First-principles data

a-C$_{58}$H$_{32}$Si$_{10}$ (density 2.470 g/cm³) by r2SCAN+rVV10 (remark: a learned potential made the glass; the glass is under strong stress) → harmonic c$_V$ at 500 K 1.36 J/(g K), harmonic c$_V$ at 600 K 1.55 J/(g K)
MnSb2O6 (P-31m) by DFT (r2SCAN) → magnetization M 0.00 Bohr magnetons per atom [lab value: saturation moment per atom 0.5444 μB (powder, in a saturating field, 2.4 K, pulsed-field magnetisation up to 25 T)]